Q: What does HISS give for B2 RuAl in Pm-3m?
A: The calculated E_gap is 0.00 eV.
Measurements on it find a band gap of 0 eV (metallic, no gap).